First-principles data

As measured, SiC (carborundum) has a refractive index of 2.65 (single crystal, at 589 nm, in the basal plane). As measured, SiC (phase not stated) has a refractive index of 2.697 (single crystal, at 589 nm, along c, 298 K). At the r²SCAN level, 14H-SiC (space group P3m1) shows a refractive indices for light polarised (across c) of 2.557 and a refractive indices for light polarised (along c) of 2.592.
At the r²SCAN level, orthorhombic Hf₄IrPt₃ (space group #25) shows an electrons per atom (filled shells, Hf 5d) of 2.9, a band centre from the Fermi level (filled shells, Hf 5d) of -2.93 eV, an electrons per atom (filled shells, Ir 5d) of 8.0, a band centre from the Fermi level (filled shells, Ir 5d) of -3.09 eV, an electrons per atom (filled shells, Pt 5d) of 8.8 and a band centre from the Fermi level (filled shells, Pt 5d) of -4.13 eV.
According to a hybrid's calculation of manganese's light (HSE06 ΔSCF on r²SCAN+U's structure, scaled to measurement), tetragonal magnesium sulfate (MgSO₄) (space group #88) has an energy of Mn²⁺'s emission of 2.21 eV.
In experiments on TaN (P-62m), the volume is 11.34 Å³/atom (diffraction). At the optB88-vdW level, ε-tantalum nitride (space group #189) shows a volume of 11.4 Å³/atom.
At the LMBJ level, orthorhombic AgHgSI (space group #51) (+2.4% (001) biaxial strain) shows a mean electron effective mass of 0.37 m_e.
According to r²SCAN, orthorhombic CsLa₃Ir₃Si₁₀ (space group #59) has a formation energy of -0.76 eV/atom.
At the r²SCAN level, monoclinic Sr₃Cu₄Al₂ (space group #12) shows a daylight through a 10 nm film of 41 %, a width of hyperbolic range of 0.00 eV and a mean interband ε2 from 800 to 2500 nm of 37.
At the r²SCAN level, the Ni interstitial (Niᵢ) in O₆₀Al₄₀ glass (averaged over sites, Fermi level at top of valence band, nickel in equilibrium with its fcc metal) (remark: the same calculation in HSE06 failed its lab check; a learned potential made the glass) shows a formation energy (charge +3) of -1.08 eV, a formation energy (charge +2) of -1.64 eV, a formation energy (charge +1) of 0.08 eV and a formation energy (charge 0) of 3.16 eV.
At the r²SCAN level, monoclinic Ca₄GeSi (space group #11) shows a bulk modulus of 39 GPa.
According to r²SCAN+rVV10, a GaP (110)/ZnSiAs₂ (110) stack has a work of separation of 1.93 J/m², a shortest distance across of 2.28 Å and an interface dipole of 0.03 eV.
At the r²SCAN level, cubic Mg₃ZnS₄ (space group #215) shows a mean electron effective mass of 0.27 m_e.
According to r²SCAN, a (101̄1)-oriented surface of rhombohedral CaSc₃Rh₄ (space group #166) (outermost layer a half-occupied layer of Ca, subsurface Rh) has a tensile surface stress averaged over directions of 2.0 N/m.